Computed values

formula	space group	case	method	remark	result	experimental value
hexagonal Be(0001)/orthorhombic AlGaN2(010) [wurtzite (10-10)] interface	-	-	r2SCAN+rVV10 with HSE06 band edges	this method failed a lab check: a barrier's change between two metals on one substrate	electron barrier height 2.06 eV; hole barrier height 2.33 eV	-
Sr2WCO6	P-1, no. 2	-	PBEsol	-	volume 12 Å3/atom	-
AuGaS2	Cc, no. 9	-	PBEsol	-	bulk modulus B0 32 GPa	-
WMoB2	I4_1md, no. 109	-	r2SCAN	-	ρλ along the worst axis 14.4 ×10⁻¹⁶ Ω m²	-
TaNb2B6	P6/mmm, no. 191	-	r2SCAN	-	ε″ (interband, 3 eV) 6.7; ε″ (interband, 5 eV) 10	-
OsOF3	P2_12_12_1, no. 19	-	HSE06	-	theoretical smallest direct gap 2.15 eV	-
Zr3Ni	P4/mmm, no. 123	-	r2SCAN	-	mean net atomic charge of Zr from Bader analysis 0.52 e; mean net atomic charge of Ni from Bader analysis -1.44 e	-
BaSnS3	C2/c	-	r2SCAN+rVV10	-	me* at 12° from c 0.57 mₑ; electron effective mass m* along a direction tilted 12° from the reciprocal axis a* 1.3 mₑ; electron m* (∥ b) 1.7 mₑ	-
TaVO4	I4_1md, no. 109	-	r2SCAN+U	-	Js 0.35 T	-
ZrSnSe3	C2/m, no. 12	-	r2SCAN+rVV10	-	theoretical minimum direct band gap with spin-orbit coupling 0.82 eV	ZrSnSe3 (orthorhombic needle-like phase, Pnma): band gap 1.0 eV (single crystal, 300 K, spectroscopic ellipsometry)
HgGa2Te2S2	C2, no. 5	-	r2SCAN+rVV10	-	volume 27 Å3/atom	-
C12H8Ag2N4	C2/c, no. 15	-	HSE06	-	theoretical band gap 3.3 eV	-
Pt2AgIn4	R-3m, no. 166	-	r2SCAN	-	real part of the dielectric constant at a wavelength of 633 nm -10; imaginary dielectric function ε2(633 nm) 11	-
FeCo	Fd-3m	-	r2SCAN	-	ε″ (interband, 0.5 eV) 37; ε″ (interband, 0.75 eV) 16; ε″ (interband, 1 eV) 16; ε″ (interband, 1.25 eV) 19; ε″ (interband, 1.5 eV) 19; ε″ (interband, 2 eV) 19	-
Ba4In6O13	Iba2, no. 45	Ba(3d) photoemission peak, reference: barium, in space group 229	r2SCAN	-	core-level binding energy referenced to the VBM 778.65 eV; shift in binding energy -1.85 eV; core-level shift in the initial-state approximation -3.67 eV; final-state screening contribution to the chemical shift 1.81 eV	-
Rb2LiPS4	Fddd	-	r2SCAN+rVV10	-	electron effective mass mn* (density of states) 4.8 mₑ; CB effective density of states at room temperature 2.7e+20 cm⁻³; splitting between the lowest and second-lowest conduction bands 0.00 eV; mh* 1.9 mₑ; density of states effective mass of holes 3.0 mₑ; 300 K effective density of valence-band states NV 1.3e+20 cm⁻³	-
Cs2Sn(NH2)6	P-3	-	r2SCAN+rVV10	-	bulk modulus B0 18 GPa	-
Sr2Ti6O11N2	Cm, no. 8	-	r2SCAN shifted to the HSE06 gap	-	na(589 nm) 2.25; index of refraction for b-polarized light (589 nm) 2.30; refractive index along c* at a wavelength of 589 nm 2.46	-
Ba5BiP2	I4/mcm, no. 140	-	r2SCAN+rVV10	-	number of interstitial electrons per formula unit 0.17	-
Sc4Pt5Ag	P4/mmm	-	r2SCAN	-	Vzz(Ag) 8.74 ×10²¹ V/m²; quadrupole asymmetry parameter for silver 0.00	-
CsNaOsO4	I-4	-	MACE-MPA-0 (machine-learned potential)	-	lowest optical phonon frequency at Γ (imaginary shown as negative) 65.07 cm⁻¹	-
FePd3Pt4	I4/mmm, no. 139	-	r2SCAN	-	C11 304 GPa; C12 196 GPa; C13 180 GPa; C33 301 GPa; C44 98.5 GPa; C66 121 GPa	-
NbSn3S8	P-3m1, no. 164	-	optPBE-vdW	-	volume 24 Å3/atom	-
Rb4TlLa3O8	R-3m, no. 166	-	r2SCAN	-	Vzz(Tl) 8.64 ×10²¹ V/m²; quadrupole asymmetry parameter for thallium 0.00; Vzz(La) 19.0 ×10²¹ V/m²; quadrupole asymmetry parameter for lanthanum 0.02; size of the La NMR quadrupolar coupling CQ 94.6 MHz; highest ν_NQR(La) 20.3 MHz	-
wurtzite-derived zinc silicon nitride	-	-	HSE06	-	theoretical smallest direct gap 5.23 eV	-
rhombohedral GeTe(11-20)/cubic Cu2O(110) junction	-	-	r2SCAN+rVV10 with HSE06 band edges	-	hole barrier from GeTe into Cu2O 0.504 eV; electron barrier from Cu2O into GeTe -0.743 eV	-
BaCo6As4	I4/mmm, no. 139	-	r2SCAN	-	reflectance (λ = 450 nm) 40 %; reflectance (λ = 550 nm) 47 %; reflectance (λ = 633 nm) 53 %; reflectance (λ = 650 nm) 54 %	-
HfCo2B2	I4/mmm	P substituting for B, 1 in 10	GAM	-	DOS within ~0.4 eV of EF 0.493 states/eV per atom	-
Au6Zn8Ga (0001)	R-3, no. 148	10.7 Å film	GAM	-	DOS within ~0.2 eV of EF 0.365 states/eV per atom	-
K5H4I	Immm, no. 71	-	PBEsol	-	theoretical band gap 3.3 eV	-
Rb2ThMo3O12	C2/c, no. 15	-	r2SCAN	-	conduction-band effective mass along c 2.4 mₑ	-
Hf4Zr2In3C3	C2/c, no. 15	-	r2SCAN	-	ħω_p 3.82 eV; rms electron group velocity at EF 6.43 ×10⁵ m/s; ρ0 × λ 22.5 ×10⁻¹⁶ Ω m²; minimum unscreened plasma frequency 1.84 eV; maximum plasma frequency 4.50 eV; ρ × λ (best axis) 16.7 ×10⁻¹⁶ Ω m²	-